First-principles data

| compound | space group | system | functional | remark | result | lab value |
|---|---|---|---|---|---|---|
| rhombohedral Ba2Rh3Sn | R-3m | - | r2SCAN meta-GGA | - | E_form -0.42 eV atom⁻¹ | - |
| monoclinic Br3F2Pu2 | C2/m | - | r2SCAN+U | - | per-atom electron population of the occupied Pu(6d) states 1.0; DOS-weighted average of E − E_VBM over occupied Pu 6d states -5.81 eV; per-atom electron population of the occupied Pu(5f) states 5.6; DOS-weighted average of E − E_VBM over occupied Pu 5f states -1.31 eV; per-atom electron population of the occupied Br(4p) states 5.3; DOS-weighted average of E − E_VBM over occupied Br 4p states -4.60 eV | - |
| tetragonal iron(II) selenide | - | - | MS2 | - | V/N 21.5 A^3/atom | volume 19.68 Å³/atom (293 K, diffraction) |
| monoclinic AcNa2S4Y | P2/m | P_{S} center (next to 2 Ac, 3 Na and 1 Y), 1/16 substitution | vdW-DF2 | doubtful: differences from other cells or methods may come from unequal k-meshes, smearings or other settings | highest spin moment of any atom 0.309 μB | - |
| monoclinic PdTe4V | Cm | - | r2SCAN+rVV10 | - | stiffness matrix element C44 16.5 GPa; stiffness matrix element C55 9.4 GPa; stiffness matrix element C66 25.2 GPa; stiffness matrix element C15 -4.4 GPa; stiffness matrix element C25 -3.3 GPa; stiffness matrix element C35 -14.0 GPa | - |
| InGaAs2(110) covered by Ru2Si | - | - | r2SCAN with HSE06 band edges | this method failed a lab check: a barrier's change between two contacts on one III–V crystal; this method failed a lab check: a barrier's change between two nitrides or other such compounds on Si or Ge | electron injection barrier -0.28 eV; hole injection barrier 0.80 eV | - |
| WCl6 | R-3 | +6.75% shear strain between [1-100] and [11-20] | rev-vdW-DF2 | doubtful | me* 1.18 m0 | - |
| Tl2ReF7 | C2/c | - | r2SCAN meta-GGA | - | magnetization 0.14 T | - |
| half-Heusler NiSnTh | - | holes | r2SCAN + spin-orbit coupling | The undoped crystal's own electrons and holes change the coefficient by 10 μV/K or more up to 10¹⁹ per cm³ at 300 K, up to 10²⁰ at 600 K and up to 10²⁰ at 900 K, and the second set's often at heavier doping and lower temperature too. Those values, of which some even have their sign reversed, hang on the gap, and on giving electrons and holes the same relaxation time. HSE06 gives these bands a gap of 0.20 eV | maximum PF/τ at room temperature with a Seebeck coefficient of at least 100 μV/K in magnitude 15 ×10¹⁰ W/(m K² s) | - |
| tetragonal GaHf4P | P4/mcc | - | r2SCAN meta-GGA | - | principal EFG component Vzz at the Hf site 7.48 ×10²¹ V/m²; quadrupole asymmetry parameter for hafnium 0.06; Hf NQCC (absolute value) 610 MHz; highest-frequency Hf NQR line 131 MHz; principal EFG component Vzz at the Ga site 6.27 ×10²¹ V/m²; quadrupole asymmetry parameter for gallium 0.00 | - |
| wurtsalt N2ZnZr | - | Zr_{i} center, host decomposition products as atomic reservoirs | r2SCAN with HSE06 band edges | further charges may be stable | formation energy in the 0 charge state with the Fermi level at the valence band maximum 6.33 eV; formation energy in the -1 charge state with the Fermi level at the valence band maximum 8.82 eV | - |
| tetragonal Ag2Bi4LaY | P4mm | - | r2SCAN+rVV10 | - | bare plasma frequency ωpl 4.43 eV; RMS Fermi velocity 7.63 ×10⁵ m/s; product of resistivity and mean free path 22.5 ×10⁻¹⁶ Ω m²; smallest principal plasma frequency 2.39 eV; highest plasma frequency ωp in any direction 5.16 eV; best-axis ρλ 17.8 ×10⁻¹⁶ Ω m² | - |